Simulation summary

formula & symmetry & case & method & remark & volume [Å³ per atom] & measured \\
\hline
Si3 Y5 & P63/mcm & - & PBE & - & 24.7 & - \\
H1 S2 V1 & P21/m & - & r2SCAN+rVV10 & - & 16.7 & - \\
C5H12Br3Cu2N & P-1 & - & r2SCAN+rVV10 & - & 11.2 & volume = 11.74 Å³/atom (173 K, diffraction) \\
Ga4 V2 Zr1 & I4/mmm & - & PET-OMat-S (machine-learned potential) & - & 15.7 & - \\
Be1 Ge1 N2 & I-42d & - & r2SCAN+rVV10 & - & 9.2 & - \\
GaAl5Te9 & Cm & - & r2SCAN & - & 32.7 & - \\
In1 Rh3 Y2 & P-3m1 & - & r2SCAN & - & 18.6 & - \\
Ag1 Ni1 Y1 & Imma & - & SG4 & - & 17.7 & - \\
Cs2PdI6 & Fm-3m & - & r2SCAN+rVV10 & - & 40.0 & - \\
Cr1 Nb2 Ru1 & Fm-3m & - & r2SCAN & - & 15.2 & - \\
O6 Ta2 Zn1 & P42/mnm & - & HSE06 & - & 11.5 & O6 Ta2 Zn1 (Pbcn): volume = 11.32 Å³/atom (diffraction) \\
Cu1 Ir1 Ti1 & Cmcm & at 7.5 GPa & PBEsol & - & 13.3 & - \\
Hf2 Mn2 Si4 V1 Zr1 & Cm & - & HSE06 & - & 15.1 & - \\
Hf7 S12 & P-1 & - & r2SCAN & - & 21.3 & - \\
MgNiO2 & I41/amd & - & MACE-MPA-0 (machine-learned potential) & not the ground state & 9.6 & - \\
Al1 Ni1 & C2/m & +1.5% biaxial strain in the (001) plane & MEAM (force field) & doubtful: it relaxed to a cell whose proportions differ from the given one's by over 8% & 13.3 & unstrained Al1 Ni1 (Pm-3m): volume = 11.96 Å³/atom (diffraction) \\
Al6 Fe8 Ga1 In1 & Fmmm & spins ferromagnetic & PBEsol & - & 12.1 & - \\
Cu2B2S3Se & P1 & - & PET-OMAD-S (machine-learned potential) & - & 14.4 & - \\
orthorhombic NbO(PO4) & Pnma & - & r2SCAN & - & 14.6 & volume = 14.25 Å³/atom (diffraction) \\
Ag3 Rh1 Y4 & P4/mmm & - & r2SCAN & - & 22.8 & - \\
pyrite PtN2 & - & -1% biaxial strain in the (111) plane & HSE06 & - & 9.0 & - \\
Hf1 O3 Pb1 & R-3 & - & r2SCAN+rVV10 & - & 16.4 & Hf1 O3 Pb1 (Pbam): volume = 14.12 Å³/atom (diffraction) \\
Be3 Hg1 S2 Te2 & P3m1 & - & LDA & doubtful: it relaxed to a cell whose proportions differ from the given one's by over 8% & 20.1 & - \\
Zr4Mo2Ga3C3 & C2/c & - & r2SCAN & - & 15.3 & - \\